PBEsol run on HfZrZnN (Amm2, orthorhombic), 1/1 SL finished: density of states N(E) averaged over approximately EF ± 0.4 eV = 0.429 states/eV per atom
LDA run on VRuNiPt (Pmmm) finished: density of states N(E) averaged over approximately EF ± 0.4 eV = 0.995 states/eV per atom
HSE06 run on SrPt6Ga4 (P-6m2, hexagonal) finished: density of states N(E) averaged over approximately EF ± 0.4 eV = 0.296 states/eV per atom
SG4 run on PtAu15 (P-6m2, hexagonal), neutral N_i center, 32-atom host supercell finished: density of states N(E) averaged over approximately EF ± 0.4 eV = 0.367 states/eV per atom
PBEsol run on IrB (P63/mmc), neutral H interstitial, 32-atom cell finished: density of states N(E) averaged over approximately EF ± 0.4 eV = 0.185 states/eV per atom
PBEsol run on UAu2 (P6/mmm) (remark: not the ground state) finished: density of states N(E) averaged over approximately EF ± 0.4 eV = 1.731 states/eV per atom, degree of spin polarisation around EF = 63.61 %, largest on-site spin moment = 2.051 Bohr magnetons [lab value: ordered moment = 1 μB (for U, 2 K, magnetometry and neutron diffraction)]
r2SCAN+rVV10 run on Ti3CoAl8 (P2/m), neutral Al vacancy (site 3 of 5), 24-atom cell finished: density of states N(E) averaged over approximately EF ± 0.4 eV = 0.530 states/eV per atom
BEEF-vdW run on TaV4 (I4/m, tetragonal) finished: density of states N(E) averaged over approximately EF ± 0.4 eV = 1.628 states/eV per atom